Computed values

K2NaTe4U (#10) | r2SCAN+rVV10 | conduction-band density-of-states effective mass: 5.7 mₑ | effective conduction band density of states (300 K): 3.4e+20 cm^-3 | splitting between the lowest CB and the next like-spin CB: 0.06 eV | mh*: 3.0 mₑ | hole DOS mass mdh: 4.2 mₑ | effective density of states for holes at room temperature: 2.2e+20 cm^-3
YBiV2O8 (I-4m2), H substituting for O (site 2 of 2), 4.17% H | PBEsol+DMFT | largest long-lived d-shell local moment in the paramagnetic state: 0.986 μB | maximum equal-time d-shell moment: 1.644 μB
Cl12Mo2W (#162) | r2SCAN+U+rVV10 | absolute local spin moment on Mo including SOC: 2.12 μB
BaCaAg2P2 (P-3m1), holes | HSE06 + SOC | Seebeck coefficient S at room temperature and doping concentration 1e+18 cm⁻³: 376 μV K⁻¹ | Seebeck coefficient S at room temperature and doping concentration 1e+19 cm⁻³: 191 μV K⁻¹ | Seebeck coefficient S at room temperature and doping concentration 1e+20 cm⁻³: 58 μV K⁻¹
Cd2Mg3S3Se2 (#160) | PET-MAD-S 1.6 (machine-learned potential) | Hill-averaged shear modulus GH: 18.30 GPa | Young's modulus (Voigt–Reuss–Hill average): 49.36 GPa | C11: 80.34 GPa | C12: 44.86 GPa | C13: 37.42 GPa | C33: 88.05 GPa
Nb6PdRh (#200) | r2SCAN meta-GGA | stiffness coefficient c11: 373 GPa | stiffness coefficient c12: 120 GPa | stiffness coefficient c44: 63.8 GPa
Pd9ScTe2 (#123) | r2SCAN meta-GGA | CIE L*: 80 | redness (a*): 0.00 | CIELAB b*: 2 | C* (CIELAB color): 2
F6MoSn (#12) | r2SCAN+U | average spin moment per Mo atom including induced moments: 2 μB
Ba3CaO6Pd (#167), electron carriers | HSE06 + SOC (remark: The electrons are so heavy that they may hop rather than move in bands, which the calculation assumes) | maximum S²σ/τ at room temperature: 15 ×10¹⁰ W/(m K² s) | maximum S²σ/τ at 600 K: 16 ×10¹⁰ W/(m K² s) | maximum S²σ/τ at 900 K: 14 ×10¹⁰ W/(m K² s)
Au4Sc2Zn5 (#69) | r2SCAN meta-GGA (remark: metallic, and in good metals electrons carry most of the heat) | ratio of bulk modulus to shear modulus: 2.75 | longitudinal sound velocity vL: 4.01 km s⁻¹ | transverse speed of sound: 1.99 km s⁻¹ | average sound velocity: 2.23 km s⁻¹ | Debye temperature: 254 K | amorphous limit of the lattice thermal conductivity: 0.65 W/(m·K)
FeRbSe2 (#15), at T = 300 K | r2SCAN+rVV10 | phonon frequency below which 50% of the heat is carried: 42 cm⁻¹ | phonon frequency below which 90% of the heat is carried: 212 cm⁻¹
CaRh6Y5 (#71) | r2SCAN meta-GGA (remark: metallic, and in good metals electrons carry most of the heat) | ratio of bulk modulus to shear modulus: 2.78 | longitudinal sound velocity vL: 4.59 km s⁻¹ | transverse speed of sound: 2.26 km s⁻¹ | average sound velocity: 2.54 km s⁻¹ | Debye temperature: 279 K | amorphous limit of the lattice thermal conductivity: 0.69 W/(m·K)
W2NbAl (P42/mmc) | HISS | theoretical VBM–CBM gap: 0.00 eV
AlRbS4Th (#11) | r2SCAN+rVV10 | effective electron mass in the b direction: 1.2 mₑ | electron effective mass along an axis tilted 18 degrees from [10−1]: 1.2 mₑ | electron effective mass along [101]: 3.7 mₑ
half-Heusler HfRhSb (F-43m) | HSE06 hybrid DFT | volume: 20.3 Å3/atom
monolayer PdSe2 on Cd(0001) | r2SCAN+rVV10 | unrelaxed W_sep: 0.509 J/m^2 | interlayer distance: 2.93 angstrom | contact work function: 3.89 eV | change in E_vac after adding the 2D layer: 0.493 eV
CGe3Sn2 (#8) | DFT (PBEsol) | N(E) within ~0.2 eV of EF: 0.076 states/eV per atom | Hill-averaged shear modulus GH: 46.27 GPa | Young's modulus (Voigt–Reuss–Hill average): 115.0 GPa | Poisson's ratio (Voigt–Reuss–Hill average): 0.243 | Vickers hardness predicted by an empirical model: 6.986 GPa | vL (polycrystal): 4.804 km s⁻¹
tetragonal SnO2(110) covered by tetragonal Ba2ZrO4(001) | r2SCAN+rVV10 | work of separation: 1.04 J/m^2 | minimum atom–atom distance between film and substrate: 1.95 angstrom | interfacial dipole energy: -2.57 eV
C2N2TaTi3 (#156) | HSE06 hybrid DFT | N(E) within ~0.2 eV of EF: 0.225 states/eV per atom
BeMgTe2 (#122), at T = 600 K | r2SCAN+rVV10 | median MFP of heat-carrying phonons: 39 nm | median speed of heat-carrying phonons: 2.0 km s⁻¹ | median relaxation time τ of the heat carriers: 19 ps
VInPF6 (P3) | DFT (PBEsol) (remark: without LO-TO splitting) | highest Γ-point phonon frequency: 696 cm⁻¹
Ga2GeMgN4 (#25) | DFT (PBEsol) (remark: doubtful) | directional harmonic mean hole mass ⟨1/mh*⟩⁻¹: 1.228 mₑ
CoMo (#123), biaxially strained by -1% in the (001) plane | BEEF-vdW | lowest optical phonon frequency at Γ (imaginary shown as negative): 174.9 cm⁻¹
Ag4TeF10 (I4/m) | r2SCAN meta-GGA | average Bader volume of Ag: 16.6 Å³ | average Bader volume of Te: 12.6 Å³ | average Bader volume of F: 12.7 Å³
NbS (P-6m2), +2.25% biaxial strain in the (0001) plane | SG4 | volume: 15.5 Å3/atom [lab value: unstrained NbS (P-6m2): volume = 15.55 Å³/atom (diffraction)]
BaCoTeO6 (C2), at 600 K | r2SCAN+U | lattice thermal conductivity: 3.0 W/(m·K) | phonon thermal conductivity of the isotopically pure crystal: 3.0 W/(m·K) | lattice thermal conductivity including grain-boundary scattering (100 nm grains): 2.5 W/(m·K) | thermal diffusivity due to phonons: 1.1 mm²/s | isochoric heat capacity per unit volume: 2.64 MJ/(m³ K) | heat-capacity-weighted anharmonic phonon linewidth as a percentage of frequency: 3.5
Hf2Na3PaS6 (#12) | r2SCAN meta-GGA | average Bader volume of Na: 8.9 Å³ | average Bader volume of Pa: 19.9 Å³ | average Bader volume of Hf: 13.7 Å³ | average Bader volume of S: 28.6 Å³
RuSiY (#129) | PET-OMat-S (machine-learned potential) | Hill-averaged shear modulus GH: 53.93 GPa | Young's modulus (Voigt–Reuss–Hill average): 136.7 GPa | C11: 202.2 GPa | C12: 71.81 GPa | C13: 59.29 GPa | C33: 125.0 GPa
KMoNaO4 (#11) | r2SCAN + SOC | valence-band spin splitting: 0.00 meV | linear spin-splitting coefficient for holes: 0.00 eV Å | SOC-induced conduction-band spin splitting: 0.00 meV | CB spin-splitting coefficient α: 0.00 eV Å
MnZnAl2Sb2Te2 (R3m) | r2SCAN+rVV10 | E_form: -0.37 eV per atom
stannic sulfate (#14) | r2SCAN meta-GGA | energy offset between the first and second valence bands: 0.00 eV
amorphous Al2O3, Sc on Al's site | HSE06 hybrid DFT (remark: this method missed its lab check; a learned potential made the glass) | standard deviation of the site distribution of vertical levels for the -1 to 0 transition, referenced to the valence band top: 0.14 eV